DFT results

ScPd2CuGa2 [P-3m1] by N12 (remark: doubtful: it includes the strain energy of another functional's geometry) => formation energy -0.65 eV per atom
UO(P2O7) [C2/m] by r²SCAN+rVV10 => formation energy -2.62 eV per atom
SnSSe [#6] by rev-vdW-DF2 => formation energy -0.42 eV per atom
gadolinium platinum silicide GdPt₂Si [#62] by DFT (r2SCAN) => formation energy -1.19 eV per atom
YGa2 [P6/mmm] by hybrid DFT (HSE06) => formation energy -0.75 eV per atom; vs experiment: formation enthalpy -204.3 kJ/mol (powder, high-temperature direct synthesis calorimetry)
SrBiAsS6 [P312] by r²SCAN+D3(BJ) => formation energy -0.44 eV per atom
ordered PtSi₀.₅Ge₁.₅ [#6] by DFT-PBEsol => formation energy -0.41 eV per atom
Sr-Zn-In compound Sr₅ZnIn₄ [#123] by DFT (r2SCAN) => formation energy -0.46 eV per atom
Fe-Rh-Ir compound Fe₄Rh₁₅Ir [#123] by DFT (r2SCAN) => formation energy -0.09 eV per atom
Ti-Co-Al compound Ti₁₁Co₄Al₉ [#65] by DFT (r2SCAN) => formation energy -0.46 eV per atom
beta-indium monoselenide, initial space group P63/mmc by PET-MAD-S 1.6+D3(BJ) (machine-learned potential) => formation energy -0.67 eV per atom; vs experiment: InSe (rhombohedral, R3m): formation enthalpy -118 kJ/mol (298 K)
Ba4BiOTe [Cmcm] by r²SCAN+rVV10 => formation energy -1.82 eV per atom